{"formula": "rhombohedral Sb", "sg": "R-3m", "xc": "rev-vdW-DF2", "D_calc [g/cc]": 6.45, "density of states at the Fermi level [per eV per atom]": 0.08, "lab value": "density = 6.6 g/cm³ (rhombohedral)"}
{"formula": "Fm-3m CoSi2(111) on Pm-3m RbAu(110)", "xc": "r2SCAN+rVV10", "remark": "this method failed a lab check: work of separation", "separation work [J/m^2]": 1.17}
{"formula": "RhLaGeO", "sg": "P4/nmm", "xc": "PBEsol+DMFT", "max. long-lived d moment (PM state) [μB]": 0.017, "maximum equal-time d-shell moment [μB]": 1.189, "quasiparticle mass renormalization": 1.048}
{"formula": "IrAuAc2O8", "sg": "P-1", "xc": "HSE06", "calculated electronic band gap [eV]": 1.04}
{"formula": "tungsten trioxide", "sg": "P-421m", "case": "(100) plane strained biaxially by -0.75%", "xc": "HSE06", "unit cell dimension c [Å]": 3.870, "D_calc [g/cc]": 6.950, "average distance from each atom to its closest neighbor [Å]": 1.776, "minimum first-shell distance around O [Å]": 1.754, "distance from O to its farthest first-shell neighbor [Å]": 2.084, "strain perpendicular to the (100) plane [%]": 1.417, "lab value": "unstrained WO3 (P21/c): density = 7.1369 g/cm³ (specific gravity)"}
{"formula": "Rb2TaF2Br4", "sg": "C2/m", "case": "Te substituting for Br (site 2 of 2), 1 in 16", "xc": "r²SCAN", "density of electronic states g(E) within roughly 0.4 eV on either side of the Fermi level [states/eV per atom]": 0.256}
{"formula": "HfB2O5", "sg": "P21/c", "xc": "PET-MAD, Reuss's bound at 300 K, on a structure that the potential relaxed and DFT didn't", "bulk modulus B0 [GPa]": 222, "lab value": "bulk modulus = 223 GPa (single crystal, synchrotron single-crystal X-ray diffraction in a diamond anvil cell)"}
{"formula": "ReTm2B6", "sg": "Pbam", "xc": "r²SCAN", "5d-projected electron count per Tm site in the occupied bands": 2.1, "band center ε_5d − EF of occupied Tm states [eV]": -3.61, "5d-projected electron count per Re site in the occupied bands": 5.7, "band center ε_5d − EF of occupied Re states [eV]": -2.61, "2p-projected electron count per B site in the occupied bands": 2.5, "band center ε_2p − EF of occupied B states [eV]": -4.01}
{"formula": "Ga2InTi9", "sg": "P4/mmm", "xc": "r²SCAN", "magnitude of the Ga quadrupole coupling constant [MHz]": 3.26, "max. NQR freq. (Ga) [MHz]": 1.63}
{"formula": "orthorhombic LaInO3(110)/orthorhombic FeP2(001) heterojunction", "xc": "r2SCAN+rVV10 with HSE06 band edges", "valence band offset (LaInO3 relative to FeP2) [eV]": -2.13, "conduction band offset (LaInO3 relative to FeP2) [eV]": 0.604}
{"formula": "CdSr2Se2F2", "sg": "P-4m2", "case": "lattice fixed to that of Ba2CdSe2F2", "xc": "PBEsol", "remark": "without LO-TO splitting", "highest Γ-point phonon frequency [cm⁻¹]": 262}
{"formula": "BaCaZn2Ag2", "sg": "P-3m1", "xc": "PBEsol", "lowest zone-centre optic mode frequency (negative when imaginary) [cm⁻¹]": 58.67, "ab-plane electron-phonon resistivity at 300 K [μΩ·cm]": 24.66, "c-axis ρe-ph at 300 K [μΩ·cm]": 88.75, "dimensionless electron–phonon coupling λel-ph": 0.535, "electronic mean free path at T = 300 K [nm]": 4.900}
{"formula": "Ga0.5Al1.5O3", "sg": "C2/m", "case": "chemically disordered alloy", "xc": "r²SCAN", "volume [Å^3/atom]": 9.6}
{"formula": "In3Y2Ge3", "sg": "Pmmm", "xc": "r²SCAN", "optical dielectric constant (real part, 633 nm)": -15, "imaginary part of the dielectric function at 633 nm": 24}
{"formula": "IrGaPtTeS2", "sg": "P21", "xc": "HSE06", "formation energy [eV atom⁻¹]": -0.54}
{"formula": "SnAl3Pt4Y2", "sg": "P-4m2", "xc": "r²SCAN", "average QTAIM atomic volume of Y [Å³]": 15.6, "average QTAIM atomic volume of Pt [Å³]": 29.3, "average QTAIM atomic volume of Al [Å³]": 7.0, "average QTAIM atomic volume of Sn [Å³]": 19.7}
{"formula": "1T-SiTe2", "sg": "P-3m1", "xc": "r2SCAN+rVV10", "remark": "without LO-TO splitting", "highest Γ-point phonon frequency [cm⁻¹]": 327}
{"formula": "GaPt7Pd2Sb2", "sg": "Cmmm", "xc": "r²SCAN", "400–700 nm absorption cross section per volume of a sphere in water in the small-particle limit [μm²/μm³]": 11, "700–1350 nm absorption cross section per volume of a sphere in water in the small-particle limit [μm²/μm³]": 3.2}
{"formula": "diphosphorus tetrabromide", "sg": "P-1", "xc": "r2SCAN+rVV10 shifted to the HSE06 gap", "absorption threshold for vertical transitions at α = 1 μm⁻¹ [eV]": 3.12, "calculated onset–gap separation (E_onset − E_gap) [eV]": 0.22, "absorption threshold for vertical transitions at α = 10 μm⁻¹ [eV]": 4.57, "direct absorption coefficient at 589 nm [per μm]": 0.00, "theoretical maximum power conversion efficiency of a 0.5 μm thick solar cell from direct absorption [%]": 3.7}
{"formula": "Al2Hf4CN", "sg": "P-3m1", "xc": "optB86b-vdW", "volume [Å^3/atom]": 16.0}
{"formula": "PbAlO4B", "sg": "Pbcn", "xc": "r²SCAN", "energy above the ground-state hull [meV per atom]": 0.0, "cohesive energy per atom [eV atom⁻¹]": 5.96, "D_calc [g/cc]": 6.23, "formation energy with SOC [eV atom⁻¹]": -2.494}
{"formula": "La2CaO4", "sg": "Pnma", "xc": "r²SCAN", "volume [Å^3/atom]": 15.8}
{"formula": "potassium cyanide", "sg": "R3m", "xc": "r²SCAN", "electron effective mass in the ab plane [m0]": 1.2, "effective mass of electrons along the crystallographic c axis [m0]": 0.81}
{"formula": "tricobalt carbide", "sg": "Pnma", "xc": "r²SCAN", "bulk modulus B0 [GPa]": 248, "lab value": "bulk modulus = 237 GPa (synchrotron XRD in a diamond anvil cell)"}
{"formula": "ordered Mg0.25Zn0.75S", "sg": "P-43m", "case": "Zn on the S site, under the most favorable growth conditions for the defect", "xc": "r2SCAN with HSE06 band edges", "remark": "further charges may be stable", "formation energy (charge +2, Fermi level at VBM) [eV]": -0.82, "formation energy (charge +1, Fermi level at VBM) [eV]": 1.06, "formation energy (charge 0, Fermi level at VBM) [eV]": 3.13, "formation energy (charge -1, Fermi level at VBM) [eV]": 6.20, "formation energy (charge -2, Fermi level at VBM) [eV]": 9.82}
{"formula": "Zn13Ag3", "sg": "Amm2", "xc": "r²SCAN", "mean Bader effective charge QB of Ag [e]": -0.33, "mean Bader effective charge QB of Zn [e]": 0.08}
{"formula": "SnMnMgS4", "sg": "Imma", "xc": "r²SCAN", "shear modulus [GPa]": 26.9, "E [GPa]": 71.3, "ν": 0.32, "D_calc [g/cc]": 3.60, "B [GPa]": 67.6, "universal anisotropy index (5G_V/GR + KV/KR − 6)": 1.3}
{"formula": "CdS", "sg": "R3m", "xc": "LDA", "volume [Å^3/atom]": 23.7, "lab value": "CdS (F-43m): volume = 24.81 Å³/atom (diffraction)"}
{"formula": "Li2KF3", "sg": "Immm", "xc": "r²SCAN", "lowest zone-centre optic mode frequency (negative when imaginary) [cm⁻¹]": 134.8}
{"formula": "ZnK2Se2", "sg": "Ibam", "case": "lattice fixed to that of K2ZnTe2", "xc": "HSE06", "calculated electronic band gap [eV]": 2.47}
{"formula": "sinoite (disilicon dinitride oxide)", "case": "C replacing N next to B replacing Si", "xc": "HSE06", "remark": "B_Si–C_N(+2) has rearranged away from the named sites; the host may rearrange around B_Si–C_N(+2); B_Si–C_N can rearrange into a lower defect", "binding energy of the complex for Fermi level at the valence band maximum (energy cost of separating the pair) [eV]": 2.38}
{"formula": "CrO5P", "sg": "Pnma", "xc": "r2SCAN+U", "mean combined spin moment of each Cr atom and the polarization it induces [μB]": 1}